First-principles data

GGA-PBEsol predicts that zincblende GaAs (space group F$\bar{4}$3m, cubic) has an average volume per atom of 22.7 Å³/atom. Measurements on GaAs (F-43m) find a volume of 22.59 Å³/atom (diffraction).